r2SCAN run on Ra₂PtCmO₆ [Fm3̄m] finished: volume = 15.5 Å³/atom
HSE06 run on Mg₆ZrO₈ [Fm3̄m], Al(Zr) center (remark: further charges may be stable; The perfect crystal gains by a distortion that a defect or a carrier set off in another calculation, so it is probably unstable at 0 K, and these numbers are for the undistorted form) finished: transition level above valence band (+1/0) = 0.31 eV, transition level below conduction band (+1/0) = 5.90 eV, transition level above valence band (0/-1) = 0.76 eV, transition level below conduction band (0/-1) = 5.45 eV
r2SCAN run on Y₃PdPt [P1̄] finished: states at the Fermi level = 0.85 per eV per atom
HSE06+D3(BJ) run on C₁₀H₄Br₂N₄S₄ [P2₁/c], external pressure of 4 GPa finished: volume = 12.5 Å³/atom; vs experimental value: C10H4Br2N4S4 (P21/c) at ambient pressure: volume 15.41 Å³/atom (296 K, diffraction)
HSE06 + SOC run on LaBi3S6 [P21/m] finished: undoped Seebeck coefficient (900 K) = -124 μV/K
r2SCAN run on Rh₄Zn₃Si [R3̄m] finished: states at the Fermi level per eV per atom of its element (Rh 4d) = 0.41, states at the Fermi level per eV per atom of its element (Zn 3d) = 0.013, states at the Fermi level per eV per atom of its element (Si 3p) = 0.14
HSE06 run on haydeeite (Cu₃Mg(OH)₆Cl₂) finished: calculated band gap = 3.81 eV
r2SCAN+U run on K₆Co₂O₇ [P2₁/c], (112̄) slab (remark: may be polar) finished: surface energy = 0.46 J/m2
BEEF-vdW run on KZnSO₄F [C2/c] finished: mean electron effective mass = 0.59 m_e
r2SCAN+rVV10 run on MnIn₃₁As₃₁Te [R3m] finished: formation energy = -0.36 eV/atom
r2SCAN run on Mn₃Pd₂Pt₃ [Cmmm] finished: magnetisation = 0.42 T, spin polarisation at Fermi level = -24 %
r2SCAN run on Sr5V3O12Br [P63/m], at 300 K finished: lattice thermal conductivity within one 100 nm grain (a) = 0.84 W/(m K), lattice thermal conductivity within one 100 nm grain (b) = 0.84 W/(m K)
r2SCAN+U+rVV10 run on BiMnCl₆ [C2] finished: calculated layer band gap = 0.78 eV, calculated layer least direct gap within one spin = 0.81 eV, calculated layer band gap with spin-orbit coupling = 0.78 eV
MACE-MPA-0 (machine-learned potential) run on MgMnFe₂N [P4/mmm] (remark: without LO-TO splitting) finished: highest zone-center phonon frequency = 503 cm-1
PBEsol run on ordered WGe₀.₇₅Si₁.₂₅ [Amm2], As(Si) center (next to 3 Ge, 2 Si and 5 W), 1 out of 15 finished: density of states within about 0.4 eV of the Fermi level = 0.196 states/eV per atom
r2SCAN run on SnS₂, two-dimensional structure finished: electron affinity = 5.15 eV